Computed values

At the DFT (r2SCAN) level, the FeCo3(111) surface (Fm-3m) (terminated by half a layer of Fe over Co) shows a vertical relaxation of surface iron (negative towards the centre of the slab) of -0.17 angstrom. According to DFT (r2SCAN), BaYAu2Ge2 (P-3m1) (remark: metallic, and in good metals electrons carry most of the heat) has a K/G of 2.15, a compressional wave velocity of 3.60 km s⁻¹, a shear sound velocity of 1.93 km s⁻¹, an average acoustic velocity of 2.16 km s⁻¹, a Debye temperature θD of 221 K and a minimum lattice thermal conductivity of 0.49 W/(m K). At the r2SCAN shifted to the HSE06 gap level, Ba5Bi5O13 (C2) shows a computed absorption threshold measured from the band-gap energy of 0.02 eV, an absorption threshold for vertical transitions at α = 10 μm⁻¹ of 2.63 eV, an absorption coefficient at 589 nm from direct transitions of 6.7 per μm and a theoretical maximum power conversion efficiency of a 0.5 μm thick solar cell from direct absorption of 30.0 %. According to DFT (r2SCAN), Sc2S3 (R-3) (at 300 K) has a lattice thermal conductivity κL of 5.8 W/(m K), an isotopically pure κph of 5.8 W/(m K), a lattice thermal conductivity at a grain size of 100 nm of 3.6 W/(m K), a lattice thermal diffusivity αL of 3.4 mm²/s, a CV of 1.71 MJ/(m³ K) and an anharmonic linewidth/frequency (heat-capacity-weighted, %) of 1.4. According to r2SCANh, C5H13O3P (P21/c) has a computed band-gap energy of 6.38 eV. According to r2SCAN+rVV10 with HSE06 band edges, AgGaTe2(110) [I-42d]/AlNbO4(20-1) [C2/m] has a valence-band edge of AgGaTe2 above that of AlNbO4 of 2.55 eV and a conduction-band edge of AgGaTe2 above that of AlNbO4 of -1.50 eV. According to MACE-MPA-0 (machine-learned potential), Ti2W2CN (Imm2) (remark: doubtful: it relaxed to a cell whose proportions differ from the given one's by over 8%) has a Voigt–Reuss–Hill shear modulus of 86.88 GPa, a Young's modulus (Voigt–Reuss–Hill average) of 231.5 GPa, a Poisson's ratio νH in the Hill approximation of 0.332, a vL (polycrystal) of 5.684 km s⁻¹, a speed of sound (shear waves, polycrystal) of 2.848 km s⁻¹ and an elastic-constant Debye temperature TD of 408.2 K. At the r2SCAN+U level, colquiriite-type LiCaCrF6 (remark: without LO-TO splitting) shows a highest-frequency Γ mode without LO–TO splitting of 639 cm⁻¹. At the r2SCAN+SOC level, NiPd3S4 (P42/m) shows an energy separation of the spin-split valence bands of 0.00 meV, a linear-in-k valence-band spin-splitting parameter of 0.00 eV Å, a conduction-band spin splitting Δc of 0.00 meV and a conduction-band spin-splitting coefficient α of 0.00 eV Å. According to r2SCAN with HSE06 band edges, a fluorine vacancy (VF) in RbZnBe3F9 (P-6c2) (12l site at (0.08, 0.42, 0.12)) has an emission linewidth at 300 K for hole capture by the 0 charge state of 1.08 eV. According to r2SCAN+rVV10, La6Ge2SeS3 (C2/m) has an imaginary part of the dielectric constant due to interband transitions at 0.5 eV of 7.9, an imaginary part of the dielectric constant due to interband transitions at 0.75 eV of 4.5, an imaginary part of the dielectric constant due to interband transitions at 1 eV of 5.9, an imaginary part of the dielectric constant due to interband transitions at 1.25 eV of 9.1, an imaginary part of the dielectric constant due to interband transitions at 1.5 eV of 9.0 and an imaginary part of the dielectric constant due to interband transitions at 2 eV of 7.1. According to r2SCAN+rVV10 shifted to the HSE06 gap, Se (P212121) has a refractive index n along [100] at λ = 589 nm of 3.06, a refractive index n along [010] at λ = 589 nm of 3.06 and a refractive index for 589 nm light polarised parallel to the c-axis of 2.94. As measured, Se (phase not stated) has a refractive index of 3.46 (along c, n_infinity, electronic long-wavelength limit). As measured, Se (trigonal, P3121) has a refractive index of 2.79 (single crystal, at 1060 nm, in the basal plane, 296 K). At the r2SCAN+rVV10 level, CdAlSbS (R3m) (evaluated at temperature T = 600 K) shows a lattice thermal conductivity κL of 4.2 W/(m K), an isotopically pure κph of 4.2 W/(m K), a lattice thermal conductivity at a grain size of 100 nm of 2.5 W/(m K), a lattice thermal diffusivity αL of 2.8 mm²/s, a CV of 1.50 MJ/(m³ K) and an anharmonic linewidth/frequency (heat-capacity-weighted, %) of 2.9. At the r2SCAN+rVV10 shifted to the HSE06 gap level, C9H14F6N3P (P-1) shows an absorption threshold for vertical transitions at α = 1 μm⁻¹ of 5.78 eV, a computed absorption threshold measured from the band-gap energy of 0.02 eV, an absorption threshold for vertical transitions at α = 10 μm⁻¹ of 6.01 eV, an absorption coefficient at 589 nm from direct transitions of 0.00 per μm and a theoretical maximum power conversion efficiency of a 0.5 μm thick solar cell from direct absorption of 0.0 %. According to DFT (r2SCAN), CrNi6Ga (P4/mmm) has a perceptual lightness L* of 86, a CIELAB a* (+ red, − green) of 0.00, a b* (CIELAB color) of 4 and a CIELAB chroma of 4. According to DFT (r2SCAN), CaAu2Si2 (P4/nmm) has a V/N of 19.0 A^3/atom. As measured, CaAu2Si2 (I4/mmm) has a volume of 18.70 Å³/atom (diffraction). At the r2SCAN with HSE06 band edges level, N on O's site in In6TeO12 (R-3) (site 18f at 0.03 0.18 0.88) shows a ZPL energy for hole capture by the -1 charge state of 2.08 eV, a relaxation energy for hole capture in charge state -1 of 0.98 eV, a mean phonon energy ħω for hole capture at q = -1 of 41 meV, a lower limit of the Huang-Rhys parameter for hole capture at q = -1 of 24.0, a classical activation energy for non-radiative capture of a hole by the defect with charge -1 of 0.31 eV and an emission peak energy for radiative hole capture in charge state -1 of 1.10 eV. According to r2SCAN+rVV10, RbAgTe (P63/mmc) has a mass-specific isochoric heat capacity at 298 K of 0.229 J/g·K. According to PET-OMat-S (machine-learned potential), Y5Ge3 (P63/mcm) (at 6 GPa) has a V/N of 23.4 A^3/atom. At the PBEsol+DMFT level, Co2Rh5Pt (I4/mmm) shows a maximum dynamically screened moment of a d shell in the paramagnetic state of 1.031 Bohr magnetons, a maximum short-time (τ = 0) d-shell moment of 1.755 Bohr magnetons and a quasiparticle mass renormalization of 1.779. At the DFT (r2SCAN) level, ScIr2 (P63/mmc) shows a compression modulus of 239 GPa. At the DFT (r2SCAN) level, TiMnFe (Imma) (remark: metallic, and in good metals electrons carry most of the heat) shows a K/G of 1.47, a compressional wave velocity of 6.05 km s⁻¹, a shear sound velocity of 3.61 km s⁻¹, an average acoustic velocity of 4.00 km s⁻¹, a Debye temperature θD of 500 K and a minimum lattice thermal conductivity of 1.3 W/(m K). According to r2SCAN+rVV10, Y6AsTe5 (C2/m) has an elastic stiffness C44 of 51.9 GPa, an elastic stiffness C55 of 51.6 GPa, an elastic stiffness C66 of 33.6 GPa, an elastic stiffness C15 of -22.3 GPa, an elastic stiffness C25 of 22.1 GPa and an elastic stiffness C35 of 0.7 GPa. At the DFT (r2SCAN) level, Nd4N2Se3 (C2/c) (evaluated at temperature T = 600 K) shows a lattice thermal conductivity along the a axis of 1.0 W/(m K), a lattice thermal conductivity along the b axis of 1.1 W/(m K) and a κL,c of 1.1 W/(m K). At the DFT (r2SCAN) level, V5Ge2B (I4/mcm) shows an orbital-resolved DOS at EF for V 3d (eV⁻¹ per V atom) of 0.75, an orbital-resolved DOS at EF for Ge 4s (eV⁻¹ per Ge atom) of 0.011, an orbital-resolved DOS at EF for Ge 4p (eV⁻¹ per Ge atom) of 0.11 and an orbital-resolved DOS at EF for B 2p (eV⁻¹ per B atom) of 0.081. At the hybrid DFT (HSE06) level, PbSb2Te4 (R-3m) shows a magnetic moment of 0.00 μB/atom. According to DFT (r2SCAN), Sr3Ir4Ga2 (C2/m) has an imaginary part of the dielectric constant due to interband transitions at 0.5 eV of 45, an imaginary part of the dielectric constant due to interband transitions at 0.75 eV of 35, an imaginary part of the dielectric constant due to interband transitions at 1 eV of 26, an imaginary part of the dielectric constant due to interband transitions at 1.25 eV of 15, an imaginary part of the dielectric constant due to interband transitions at 1.5 eV of 14 and an imaginary part of the dielectric constant due to interband transitions at 2 eV of 14. At the r2SCAN+rVV10 level, In2Ge3Sb2 (Imm2) shows a computed band-gap energy of 0.00 eV. According to AM05, Sr2Ni3 (P-3m1) has a computed band-gap energy of 0.00 eV. According to DFT (r2SCAN), Ca2Ta2O7 (Fd-3m) (at 7.5 GPa) (remark: without LO-TO splitting) has a highest-frequency Γ mode without LO–TO splitting of 950 cm⁻¹. According to r2SCAN+rVV10, K2NpPuSe4 (P2/m) has an electron DOS effective mass of 7.4 mₑ, a conduction band effective density of states Nc at 300 K of 5e+20 cm^-3, an energy distance to the next-lowest conduction band with the same spin orientation of 0.09 eV, a ΔE from CBM to opposite-spin CBM of 1.02 eV, a hole effective mass mp* of 0.90 mₑ and an effective hole mass for density of states calculations of 1.2 mₑ. According to r2SCAN+rVV10, Zn2Sn2As3P (Pc) has a mass density of 5.34 g cm⁻³, a signed distance to the hull of all other phases (positive above) of 12 meV atom⁻¹ and an energy of cohesion of 3.12 eV per atom.